Simulation summary

Calculations on TiHf2Pb3O9 (#156) with r²SCAN yield a theoretical width of the largest electronic gap close to E_F of 3.158 eV and a theoretical highest occupied to lowest unoccupied eigenvalue gap of 3.158 eV.
Calculations on Ca8SrSb6 (#148) with r²SCAN yield a theoretical width of the largest electronic gap close to E_F of 1.395 eV and a theoretical highest occupied to lowest unoccupied eigenvalue gap of 1.395 eV.
Calculations on Be2H4BNO3F2 (#146) with r2SCAN+rVV10 yield a theoretical width of the largest electronic gap close to E_F of 6.662 eV and a theoretical highest occupied to lowest unoccupied eigenvalue gap of 6.662 eV. Experiment gives Be2H4BNO3F2 (R32) an optical gap of 8.12 eV (UV absorption edge).
With HSE06, we obtain for a neutral S vacancy (V_S) (site 2 of 4) in Zn7S4Te3 (#160) (42-atom supercell) a theoretical width of the largest electronic gap close to E_F of 0.917 eV and a theoretical highest occupied to lowest unoccupied eigenvalue gap of 0.917 eV.
With PBE0, we obtain for neutral antisite Cd on the Hg sublattice (Cd_Hg) (site 3 of 3) in Hg6CdMgSe8 (#38) (32-atom supercell) a theoretical width of the largest electronic gap close to E_F of 1.001 eV and a theoretical highest occupied to lowest unoccupied eigenvalue gap of 1.001 eV.
Calculations on Si5Ge3Sn2 (Imm2) with HSE06 yield a theoretical width of the largest electronic gap close to E_F of 0.560 eV and a theoretical highest occupied to lowest unoccupied eigenvalue gap of 0.560 eV.
With HSE12, we obtain for S substituting for Se in a sheet of HgTeSe2 (1 in 24) a theoretical width of the largest electronic gap close to E_F of 2.462 eV and a theoretical highest occupied to lowest unoccupied eigenvalue gap of 2.462 eV.
Calculations on AgLaSeTe (#166) with HSE06 yield a theoretical width of the largest electronic gap close to E_F of 2.197 eV and a theoretical highest occupied to lowest unoccupied eigenvalue gap of 2.197 eV.
Calculations on TaCrCa2O6 (#12) with DD-RSH-CAM (remark: not the ground state) yield a theoretical width of the largest electronic gap close to E_F of 5.698 eV, a theoretical highest occupied to lowest unoccupied eigenvalue gap of 5.698 eV and a largest single-site spin moment (m_max) of 2.636 μB.
With DSH, we obtain for a Ti substitutional on Sc (Ti_Sc) in Sc2CsF7 (#65) (1-in-8 replacement) (remark: doubtful) a theoretical width of the largest electronic gap close to E_F of 8.270 eV.
With HSE06, we obtain for a Ti substitutional on As (Ti_As) in ZrBaAs2O8 (#147) (1-in-6 replacement) a theoretical width of the largest electronic gap close to E_F of 4.545 eV, a theoretical highest occupied to lowest unoccupied eigenvalue gap of 1.232 eV, a total spin moment per cell of 1 μB and a largest single-site spin moment (m_max) of 0.662 μB.
With PBEsol, we obtain for neutral antisite Li on the Mg sublattice (Li_Mg) in ZnMgLi2N2 (#160) (24-atom supercell) a theoretical width of the largest electronic gap close to E_F of 1.526 eV and a theoretical highest occupied to lowest unoccupied eigenvalue gap of 0.000 eV.
With DD-r2SCANH, we obtain for a neutral Nb vacancy (V_Nb) in NbLi5O5 (#15) (44-atom supercell) a theoretical width of the largest electronic gap close to E_F of 3.915 eV, a theoretical highest occupied to lowest unoccupied eigenvalue gap of 3.915 eV, a total spin moment per cell of 3 μB and a largest single-site spin moment (m_max) of 0.742 μB.
Calculations on a neutral Pb vacancy (site 1 of 3) in Pb5Se3Te2 (Immm) (30-atom cell) with r²SCAN yield a theoretical width of the largest electronic gap close to E_F of 0.877 eV and a theoretical highest occupied to lowest unoccupied eigenvalue gap of 0.000 eV.
With HSE06, we obtain for a Te substitutional on Po (Te_Po) in strontium polonide (SrPo) (#225) (1-in-16 replacement) a theoretical width of the largest electronic gap close to E_F of 2.255 eV and a theoretical highest occupied to lowest unoccupied eigenvalue gap of 2.255 eV.
With HSE06, we obtain for AlGaIn4N6 (#146) a theoretical width of the largest electronic gap close to E_F of 1.543 eV and a theoretical highest occupied to lowest unoccupied eigenvalue gap of 1.543 eV.
Calculations on Ga2Al3PAs4 (R3m) with evGW0@PBEsol yield a theoretical width of the largest electronic gap close to E_F of 1.981 eV and a theoretical highest occupied to lowest unoccupied eigenvalue gap of 1.981 eV.
Calculations on Ga substituting for Hg (site 1 of 2) in Cd5Hg3Te8 (Fmm2) (1 in 6) with HSE06 yield a theoretical width of the largest electronic gap close to E_F of 0.712 eV and a theoretical highest occupied to lowest unoccupied eigenvalue gap of 0.000 eV.
Calculations on a Cu substitutional on Li (Cu_Li) in ferroelectric lithium niobate (#161) (1-in-8 replacement) with WC yield a theoretical width of the largest electronic gap close to E_F of 1.521 eV and a theoretical highest occupied to lowest unoccupied eigenvalue gap of 1.521 eV. As measured, undoped LiNbO3 (R3c) has a band gap of 4.19 eV (ultraviolet reflectivity).
Calculations on neutral antisite Zn on the Cd sublattice (Zn_Cd) (next to 4 S) in Zn3CdS3Se (#156) (48-atom supercell) with PBEsol yield a theoretical width of the largest electronic gap close to E_F of 0.703 eV and a theoretical highest occupied to lowest unoccupied eigenvalue gap of 0.703 eV.
With r²SCAN, we obtain for In2Ga2P3As (Amm2) a theoretical width of the largest electronic gap close to E_F of 1.014 eV and a theoretical highest occupied to lowest unoccupied eigenvalue gap of 1.014 eV.
Calculations on a Cd substitutional on Ga (Cd_Ga) in GaInBa2O5 (#46) (1-in-4 replacement) with WC (remark: doubtful: the moment doesn't fit the electron count, so bands are partly filled on this k-mesh) yield a theoretical width of the largest electronic gap close to E_F of 1.665 eV and a theoretical highest occupied to lowest unoccupied eigenvalue gap of 0.000 eV.
With WC, we obtain for inverse spinel nickel gallate (#74) (remark: not the ground state) a theoretical width of the largest electronic gap close to E_F of 0.549 eV and a theoretical highest occupied to lowest unoccupied eigenvalue gap of 0.549 eV. In experiments on NiGa2O4 (alloy, Fd-3m), the band gap is 3.8 eV (film, spectroscopic ellipsometry).
With AM05, we obtain for Cs4Ag2PBi (Amm2) a theoretical width of the largest electronic gap close to E_F of 0.956 eV and a theoretical highest occupied to lowest unoccupied eigenvalue gap of 0.956 eV.
With r2SCAN0, we obtain for wolframite-type nickel molybdate (remark: not the ground state) a theoretical width of the largest electronic gap close to E_F of 4.024 eV, a theoretical highest occupied to lowest unoccupied eigenvalue gap of 4.024 eV and a largest single-site spin moment (m_max) of 1.772 μB. Experimentally, NiMoO4 (P2/c) has a band gap of 1.7 eV (polycrystal, 295 K, optical reflectance edge). Experimentally, NiMoO4 (C2/m) has an ordered moment of 1.62 μB (for Ni, 1.5 K, neutron powder diffraction).
With GW (G0W0@HSE06), we obtain for neutral antisite Ga on the Al sublattice (Ga_Al) (site 1 of 3) in Al3Ga2ScN6 (#156) (36-atom supercell) a theoretical width of the largest electronic gap close to E_F of 4.539 eV and a theoretical highest occupied to lowest unoccupied eigenvalue gap of 4.539 eV.
Calculations on an Al substitutional on Ga (Al_Ga) in β-copper gallium oxide (25% Al doping) with HSE06 (remark: doubtful: the cells may differ in a second way, such as a distortion that only some of them made, so their differences needn't come from the stated change) yield a theoretical width of the largest electronic gap close to E_F of 1.216 eV and a theoretical highest occupied to lowest unoccupied eigenvalue gap of 1.216 eV. Experiment gives undoped CuGaO2 (Pna21) a band gap of 1.47 eV (powder, diffuse reflectance absorption edge).
Calculations on a Pd substitutional on Cu (Pd_Cu) in chalcopyrite CuBSe2 (#122) (25% Pd doping) with DD-RSH-CAM (remark: doubtful) yield a theoretical width of the largest electronic gap close to E_F of 1.104 eV.
Calculations on a neutral O vacancy (V_O) (site 2 of 3) in Ruddlesden-Popper Mn2Sr3O7 (48-atom supercell) with TPSSh (remark: not the ground state) yield a theoretical width of the largest electronic gap close to E_F of 0.354 eV, a theoretical highest occupied to lowest unoccupied eigenvalue gap of 0.000 eV, a total spin moment per cell of 26 μB and a largest single-site spin moment (m_max) of 3.329 μB.
Calculations on an Ag substitutional on Mg (Ag_Mg) in HgCd2MgS4 (#121) (1-in-4 replacement) with PBEsol yield a theoretical width of the largest electronic gap close to E_F of 0.739 eV and a theoretical highest occupied to lowest unoccupied eigenvalue gap of 0.000 eV.
With sX-LDA, we obtain for a neutral Se vacancy (site 3 of 5) in MgZn5SSe5 (Pm) (24-atom cell) a theoretical width of the largest electronic gap close to E_F of 1.534 eV and a theoretical highest occupied to lowest unoccupied eigenvalue gap of 1.534 eV.
With WC, we obtain for neutral O in an interstitial position (O_i) in Co2PbF6 (#162) (27-atom supercell) (remark: doubtful) a theoretical width of the largest electronic gap close to E_F of 0.438 eV.